{"formula": "GaBrI2", "sg": "C2/m", "xc": "r²SCAN", "calculated band gap [eV]": 3.04}
{"formula": "NaBaBO3", "sg": "C2/m", "xc": "HSE", "calculated band gap [eV]": 5.56}
{"formula": "Ag4Cu", "sg": "P4/nmm", "case": "(100) surface, 4.3 Å film", "xc": "HSE12", "calculated band gap [eV]": 0.00}
{"formula": "W4Co2C", "sg": "Fd-3m", "xc": "r²SCAN", "calculated band gap [eV]": 0.00}
{"formula": "CaRhF5", "sg": "C2/c", "xc": "HSE", "calculated band gap [eV]": 3.12}
{"formula": "YRu2P2", "sg": "I4/mmm", "xc": "HSE12s", "calculated band gap [eV]": 0.00}
{"formula": "MgZn2Cd3Se3Te3", "sg": "Cm", "xc": "HSE12", "calculated band gap [eV]": 1.44}
{"formula": "CaFePuO6", "sg": "P-31c", "xc": "HSE", "calculated band gap [eV]": 2.70}
{"formula": "Ba3NpS6", "sg": "R-3c", "xc": "HSE", "calculated band gap [eV]": 1.56}
{"formula": "Ag3Sn", "sg": "Fm-3m", "xc": "GGA-PBEsol", "calculated band gap [eV]": 0.00, "experimental value": "Ag3Sn (Pmmn): band gap 0 eV (a metal, no gap)"}
{"formula": "SnPbSi2Te6", "sg": "P312", "xc": "r²SCAN+rVV10+SOC", "calculated band gap [eV]": 0.00}
{"formula": "ordered Sn0.3Si0.7", "sg": "I-4m2", "case": "same cell size and shape as Ge3Si7", "xc": "mTASK", "calculated band gap [eV]": 0.00}
{"formula": "Lu2ZrO5", "sg": "P21/c", "xc": "r²SCAN", "calculated band gap [eV]": 4.32}
{"formula": "CuFeI2Cl2", "sg": "C2", "xc": "HSE", "calculated band gap [eV]": 1.79}
{"formula": "Sc3CrS6", "sg": "R-3", "xc": "HSE", "calculated band gap [eV]": 1.66}
{"formula": "Ti2TaO6", "sg": "P42nm", "xc": "HSE", "calculated band gap [eV]": 1.52}
{"formula": "VO2", "sg": "P4/nmm", "xc": "HSE", "calculated band gap [eV]": 3.17, "experimental value": "VO2 (P21/c): band gap 0.7 eV (300 K)"}
{"formula": "B3N2P", "sg": "C222", "xc": "HSE", "calculated band gap [eV]": 2.41}
{"formula": "YScTeS", "sg": "R3m", "xc": "HSE", "calculated band gap [eV]": 0.00}
{"formula": "C12H8CoN4O2", "sg": "P21/c", "xc": "HSE", "calculated band gap [eV]": 2.97}
{"formula": "delafossite CuGaO2", "sg": "R-3m", "case": "-0.5% biaxial strain in the (10-10) plane", "xc": "TASK", "calculated band gap [eV]": 1.87, "experimental value": "unstrained CuGaO2 (R-3m): band gap 2.55 eV (powder, optical absorption)"}
{"formula": "CrH16C8O2Br2", "sg": "P-1", "xc": "r²SCAN+rVV10", "calculated band gap [eV]": 1.39}
{"formula": "WSi", "sg": "P4/nmm", "case": "+2% uniaxial strain along [100], other dimensions held", "xc": "r²SCAN", "calculated band gap [eV]": 0.00}
{"formula": "Cs4OCl2", "sg": "C2/m", "xc": "HSE", "calculated band gap [eV]": 2.89}